Simulation summary

CoNiPt6 in Fm-3m was studied in r²SCAN, where its mean atomic volume equals 14.4 Å^3/atom. Within r²SCAN, LiMnSb in #166 is found to have a mean atomic volume of 22.7 Å^3/atom. HgPdF4 in #140 was studied in r²SCAN+rVV10, where its mean atomic volume equals 13.6 Å^3/atom. Within r²SCAN+rVV10, BiThTe in Cmcm is found to have a mean atomic volume of 33.1 Å^3/atom. Sr2ZnAs2 in #59 was studied in r²SCAN+rVV10, where its mean atomic volume equals 26.7 Å^3/atom. W2OsB in Pnma was studied in r²SCAN, where its mean atomic volume equals 12.9 Å^3/atom. Sr2TiGeO6 in #225 was studied in r²SCANh, where its mean atomic volume equals 11.3 Å^3/atom. Within r²SCAN, LiTiIn2 in #65 is found to have a mean atomic volume of 19.2 Å^3/atom. BaPdO2 in Cmcm was studied in r²SCAN+rVV10, where its mean atomic volume equals 17.3 Å^3/atom. Within r²SCAN, CrB-type calcium monosilicide in #63 (at 4 GPa) is found to have a mean atomic volume of 22.3 Å^3/atom. In the lab, CaSi (Cmcm) at ambient pressure shows a volume of 24.22 Å³/atom (diffraction). B1 lead monosulfide (at 4 GPa) was studied in PBEsol, where its mean atomic volume equals 24.1 Å^3/atom. Experimentally, PbS (Fm-3m) at ambient pressure has a volume of 25.86 Å³/atom (120 K, diffraction). NbMo2 in #164 was studied in revPBE, where its mean atomic volume equals 17.2 Å^3/atom. SiC (carborundum) in #187 was studied in GFN1-xTB (tight binding), where its mean atomic volume equals 11.7 Å^3/atom. In experiments on SiC (24-layer polytype, R3m), the volume is 10.37 Å³/atom (diffraction). TaTi2C3 in #164 was studied in AM05, where its mean atomic volume equals 10.3 Å^3/atom. Within LDA, Pt in Fm-3m is found to have a mean atomic volume of 14.7 Å^3/atom. Experimentally, Pt (Fm-3m) has a volume of 15.09 Å³/atom (diffraction). CuInW2O8 in #15 was studied in PET-OMat-S (machine-learned potential), where its mean atomic volume equals 12.2 Å^3/atom. Experiment gives it a volume of 11.68 Å³/atom (diffraction). Pd2S3Cl in #12 was studied in r²SCAN+rVV10, where its mean atomic volume equals 19.7 Å^3/atom. TaNb2ReOs2 in #164 was studied in r²SCAN, where its mean atomic volume equals 16.0 Å^3/atom. Within r²SCAN, ScWTcOs in #51 is found to have a mean atomic volume of 15.8 Å^3/atom. ordered Zr0.25Ti0.75Si in #6 ((001)-plane biaxial strain: +0.5%) was studied in LDA, where its mean atomic volume equals 15.0 Å^3/atom. body-centered cubic elemental sodium (at 2 GPa) was studied in PW91, where its mean atomic volume equals 30.4 Å^3/atom. In the lab, Na (Im-3m) at ambient pressure shows a volume of 37.71 Å³/atom (5 K, diffraction). Within r²SCAN+rVV10, CaNiSi in Pnma (no spin) is found to have a mean atomic volume of 19.0 Å^3/atom. Within PBEsol, ScInN2 in P4/nmm (2 + 2 superlattice) is found to have a mean atomic volume of 11.9 Å^3/atom. Within r²SCAN+rVV10, CoRh2Se4 in Cm is found to have a mean atomic volume of 17.9 Å^3/atom.